DFT results

* mercurous iodide (I4/mmm): vdW-DF-cx (remark: doubtful: it relaxed to a cell whose proportions differ from the given one's by over 8%) volume 33.4 Å³/atom; vs observed: volume 35.39 Å³/atom (diffraction)
* Co3Ru (I4/mmm): DFT-r2SCAN unscreened plasma energy of free electrons 5.30 eV, least unscreened plasma energy over polarisations 4.78 eV, lowest plasmon 21.79 eV, plasmonic quality −ε1/ε2 at 633 nm 0.13, sunlight absorbed by an opaque piece 34 %, daylight through a 10 nm film 15 %
* Ti7TaC8 (Fm-3m): DFT-r2SCAN highest mode slope 3.3 cm-1/GPa, highest mode Gruneisen parameter 1.15, least Gruneisen parameter of modes from 50 cm-1 1.09, bulk modulus 272 GPa
* wurtzite BP (P63mc), (11-20) surface, ending in BP over BP: DFT-r2SCAN empty surface states below conduction bottom 0.57 eV, tensile surface stress averaged over directions -0.9 N/m
* CaYCuTeSe2 (Cmcm), Cr on Cu's site: r²SCAN+rVV10 with HSE06 band edges (remark: further charges may be stable) zero phonon line (electron capture at charge +1) 1.14 eV, relaxation energy (electron capture at charge +1) 0.26 eV, mean phonon energy (electron capture at charge +1) 20 meV, lower bound on the Huang Rhys factor (electron capture at charge +1) 12.8, classical barrier to nonradiative capture (electron capture at charge +1) 0.74 eV, emission peak if radiative (electron capture at charge +1) 0.88 eV
* Ce2RhIr3Si4 (P-4m2): DFT-r2SCAN sizes of spin moments (with spin-orbit coupling, Ce) 0.61 μB
* TaMo5Rh2 (P-4m2): DFT-HSE06 (remark: doubtful) density of states within about 0.2 eV of the Fermi level 0.903 states/eV per atom
* CaCd2As2 (P-3m1): r²SCAN + spin-orbit coupling (remark: The undoped crystal's own electrons and holes change the coefficient by 10 μV/K or more up to 10¹⁸ per cm³ at 900 K, and the second set's often at heavier doping and lower temperature too. Those values hang on the gap, and on giving electrons and holes the same relaxation time. r2SCAN usually makes a gap too narrow. HSE06 gives these bands a gap of 0.87 eV) undoped Seebeck coefficient (a, 600 K) -464 μV/K, undoped Seebeck coefficient (a, 900 K) -337 μV/K, undoped Seebeck coefficient (c, 600 K) -29 μV/K, undoped Seebeck coefficient (c, 900 K) 136 μV/K
* Sc2PdAl (P4/mmm): DFT-r2SCAN interband ε2 (0.5 eV) 33, interband ε2 (0.75 eV) 35, interband ε2 (1 eV) 38, interband ε2 (1.25 eV) 30, interband ε2 (1.5 eV) 20, interband ε2 (2 eV) 16
* BaTiGeO5 (C2/c), n-type carriers: r²SCAN + spin-orbit coupling highest power factor over relaxation time (300 K) 11 ×10¹⁰ W/(m K² s), highest power factor over relaxation time (600 K) 22 ×10¹⁰ W/(m K² s), highest power factor over relaxation time (900 K) 31 ×10¹⁰ W/(m K² s)
* C13H11N3O2Os (P-1): r²SCAN+rVV10 energy of formation -0.12 eV/atom
* Mg5PtAu6 (Immm): DFT-r2SCAN resistivity times mean free path along worst axis 14.5 ×10⁻¹⁶ Ω m²
* BiHP4O12 (001) surface (P-1), outermost layer O, subsurface O and PO, from the bulk band edges: DFT-r2SCAN surface electron affinity 3.44 eV
* Fr2LiYBr6 (Fm-3m): r²SCAN+rVV10 electrons per atom (filled shells, Y 4d) 1.7, electrons per atom (filled shells, Br 4p) 5.6, band centre from the valence band top (filled shells, Br 4p) -1.17 eV
* Mg4B6O13 (I-43m): a search for surface states (r²SCAN) calculated part of the gap that surface states fill 0.33 eV, calculated reach of filled surface states into the gap 0.30 eV, calculated reach of empty surface states into the gap 0.03 eV
* lithium nickel oxide (P21/c): r²SCAN+U energy above hull 4 meV/atom, density 4.84 g/cm³; vs observed: LiNiO2 (layered, R-3m): density 4.8 g/cm³ (theoretical (crystallographic) density)